According to r2SCAN+U, FeBaTeO$_{6}$ (C222$_{1}$) has a ρ of 5.16 g/cm^3 and an energy relative to the most stable decomposition products of 11 meV/atom.

At the PET-OMat-S (machine-learned potential) level, WTaN (R3m) (periodic 1/1 multilayer) shows an arithmetic mean of the Voigt and Reuss shear moduli of 69.25 GPa, an isotropic Young's modulus in the Voigt–Reuss–Hill (VRH) scheme of 191.8 GPa and a Γ-point frequency of the computational cell's topmost phonon branch of 580.1 cm⁻¹.

According to r2SCAN+rVV10, AgCsBr$_{2}$ (P4/nmm) has a magnetization M of 0.00 μB per atom.

According to GGA-PBE, InNb$_{3}$ (Fm$\bar{3}$m) has an average volume per atom of 19.0 Å³ per atom. Experiment gives InNb3 (Pm-3n) a volume of 18.64 Å³/atom (diffraction).

According to r2SCAN+rVV10, Ni$_{2}$La$_{2}$I (P$\bar{6}$m2) has a lowest plasma frequency ω$_{p}$ along any direction of 1.44 eV, an ω$_{p}$ (maximum over directions) of 2.80 eV, an rms group velocity of electrons at the Fermi energy of 2.60 10⁵ m/s, a resistivity–mean free path product of 22.4 10⁻¹⁶ Ω m², a resistivity–mean free path product along the most favorable axis of 17.2 10⁻¹⁶ Ω m² and a resistivity times electron mean free path along the axis where the product is largest of 56.9 10⁻¹⁶ Ω m².

According to HSE06 hybrid DFT, MgSeO$_{4}$ (Cmmm) has a theoretical minimum direct energy gap of 1.84 eV.

At the DFT-LDA level, antifluorite Na$_{2}$Se (uniaxial [001] strain of +1.5%) shows an average volume per atom of 24.6 Å³ per atom. Measurements on unstrained Na2Se (Fm-3m) find a volume of 26.31 Å³/atom (diffraction).

At the r2SCAN+rVV10 level, Mo$_{3}$NaO$_{6}$ (P2$_{1}$/m) shows a magnetization M of 0.00 μB per atom.